Computed values

| Compound | Space group | Case | experiment | Method | Remark | Result |
|---|---|---|---|---|---|---|
| M'-LuTaO$_4$ | - | (100) biaxial strain, ε = +1.2% | unstrained LuTaO4 (M'-type fergusonite, P2/a, P2/c): electronic permittivity 4.18 (ceramic, 300 K, infrared reflectivity fit) | r2SCAN meta-GGA | - | lowest optical phonon at the zone centre (negative if imaginary) 78.95 cm⁻¹; mean electronic relative permittivity 4.376; long-wavelength refractive index (mean over directions) 2.092 |
| monoclinic Y$_2$V$_2$Si$_3$O$_{12}$ | C2/c, no. 15 | - | - | r2SCAN+U+rVV10 | - | bulk modulus 143 GPa |
| Ba2GeSi2 | C2/m | - | - | r2SCAN meta-GGA | - | electrons per atom (filled shells, Si 3p) 3.3; band centre from the Fermi level (filled shells, Si 3p) -2.54 eV |
| YZr3Al8 | P3m1 | Ti substituting for Zr (next to 12 Al, 3 Y and 1 Zr), 11.1% Ti | - | r2SCAN meta-GGA | - | lattice constant a 5.313 Å; lattice constant c 8.873 Å; mean distance from the doped site to its 16 nearest neighbours 3.178 Å; change in volume per atom -0.659 % |
| R-3c Ga$_2$O$_3$(0001)/P-3m1 MgBr$_2$(0001) heterojunction | - | - | - | r2SCAN+rVV10 with HSE06 band edges | - | valence offset (film less substrate) 0.20 eV; conduction offset (film less substrate) -0.63 eV |
| orthorhombic Ba$_7$Ca$_2$Mn$_5$O$_{20}$ | Amm2, no. 38 | - | - | r2SCAN+U | - | theoretical band gap 1.42 eV |
| rhombohedral NbBS | R-3m, no. 166 | - | - | r2SCAN+rVV10 | - | states at the Fermi level 0.19 per eV per atom |
| monoclinic MoSbBi | C2/m, no. 12 | - | - | HSE06 hybrid DFT | doubtful: it includes the strain energy of another functional's geometry | energy of formation 0.09 eV per atom |
| ScAg2In | P63/mmc | - | - | r2SCAN meta-GGA | - | interband ε2 (3 eV) 14; interband ε2 (5 eV) 6.4 |
| LaSi$_2$ contact on Ga$_2$AsP(001) | - | - | - | r2SCAN with HSE06 band edges | this method failed a lab check: a barrier's change between two contacts on one III–V crystal; this method failed a lab check: a barrier's change between two nitrides or other such compounds on Si or Ge | electron barrier 0.985 eV; hole barrier 0.823 eV |
| monoclinic RbMnInI$_4$ | P2$_1$/m, no. 11 | - | - | r2SCAN+U+rVV10 | - | field gradient Vzz (Rb) -2.15 ×10²¹ V/m²; field gradient's asymmetry (Rb) 0.47; quadrupole coupling size (Rb) 6.93 MHz; highest NQR line (Rb) 3.59 MHz; field gradient Vzz (Mn) 1.39 ×10²¹ V/m²; field gradient's asymmetry (Mn) 0.58 |
| monoclinic Ce$_2$UTaN$_6$ | P2$_1$/c, no. 14 | - | - | r2SCAN meta-GGA | - | states at the Fermi level per eV per atom of its element (Ce 5d) 0.020; states at the Fermi level per eV per atom of its element (Ce 4f) 2.28; states at the Fermi level per eV per atom of its element (U 6d) 0.035; states at the Fermi level per eV per atom of its element (U 5f) 0.35; states at the Fermi level per eV per atom of its element (Ta 5d) 0.090; states at the Fermi level per eV per atom of its element (N 2p) 0.020 |
| C15 TmAl$_2$ | - | - | saturation moment per atom 2.137 μB (2 K, SQUID magnetometry) | DFT (PBEsol) | - | net moment 0.43 μB per atom |
| rhombohedral Co$_3$Cu$_5$ | R-3m, no. 166 | - | - | DFT (PBEsol) | - | energy of formation 0.11 eV per atom |
| orthorhombic Zr$_4$ZnGa$_3$ | Imm2, no. 44 | - | - | r2SCAN with the coupling to phonons | - | Sommerfeld coefficient γ in r2SCAN 20.02 mJ/(mol K²) |
| rhombohedral Y$_5$Fe$_2$B$_6$ | R-3m, no. 166 | - | - | r2SCAN meta-GGA | - | elastic constant (C11) 236 GPa; elastic constant (C12) 29.4 GPa; elastic constant (C13) 40.2 GPa; elastic constant (C33) 106 GPa; elastic constant (C44) 53.0 GPa; elastic constant (C14) 0.4 GPa |
| ringwoodite (Mg$_2$SiO$_4$) | - | temperature: 300 | Mg2SiO4 (forsterite, Pnma): thermal conductivity 3.3 W/(m K) (ceramic) | Boltzmann equation in the hybrid HSE06 | - | mean lattice thermal conductivity at 300 K by the Boltzmann equation in HSE06 30.49 W/(m K); lattice thermal conductivity in HSE06 at 300 K in the worst direction 30.5 W/(m K); ratio of the best direction's lattice thermal conductivity to the worst's at 300 K by the Boltzmann equation in HSE06 1.00; mean width of the phonons, as a share of their frequency, at 300 K by the Boltzmann equation in HSE06 0.88 %; share of the lattice thermal conductivity that is tunnelling between modes at 300 K by the Boltzmann equation in HSE06 2.20 % |
| orthorhombic Ti$_2$Zn$_2$In | Cmmm, no. 65 | - | - | r2SCAN meta-GGA | - | absorption of a small sphere in water (400 to 700 nm) 18 μm²/μm³; absorption of a small sphere in water (700 to 1350 nm) 5.3 μm²/μm³ |
| triclinic In$_3$GaNAs$_3$ | P1, no. 1 | - | - | DFT (PBEsol) | - | volume 23.2 Å³ per atom |
| tetragonal AgIn$_5$S$_8$ | P-42m, no. 111 | T = 600 K | - | r2SCAN+rVV10 | - | cubic forces at classical thermal displacements percent of harmonic 28; four phonon percent of heat carrying phonons scattering 33; tunnelling percent of conductivity 18 |
| Cm AlGa$_3$N$_4$(010) [wurtzite (11-20)]/Cmc2$_1$ Bi$_2$SiO$_5$(100) interface | - | - | - | r2SCAN+rVV10 | - | shortest distance across 1.79 Å |
| L21 Ni$_2$CuSb | - | - | - | r2SCAN meta-GGA | - | states at the Fermi level per eV per atom of its element (Ni 3d) 0.54; states at the Fermi level per eV per atom of its element (Cu 3d) 0.12; states at the Fermi level per eV per atom of its element (Sb 5s) 0.058; states at the Fermi level per eV per atom of its element (Sb 5p) 0.37 |
| monoclinic Ag$_3$PbF$_7$ | Cm, no. 8 | - | - | r2SCAN meta-GGA | - | electron density of states mass 0.52 m_e; effective density of conduction states at 300 K 9.4e+18 per cm³; distance to the next conduction band 3.18 eV; hole mass 11 m_e; hole density of states mass 14 m_e; effective density of valence states at 300 K 1.3e+21 per cm³ |
| orthorhombic TiGe | Cmcm, no. 63 | - | - | optB88-vdW | - | volume 16.5 Å³ per atom |